Computed values

Within HSEsol, D024 TiPd3 (P63/mmc) is found to have an energy of formation of -0.77 eV/atom. When TiPd3 (P63/mmc) is measured, the formation enthalpy is -260 kJ/mol. NdCu4Hg (F-43m) was studied in PBEsol, where its energy of formation equals -0.22 eV/atom. Within r²SCAN, rhombohedral Hf2CS (R3m) is found to have an energy of formation of -1.47 eV/atom. tetragonal Fr2AgCl5 (I4mm) was studied in r2SCAN+rVV10, where its energy of formation equals -1.41 eV/atom.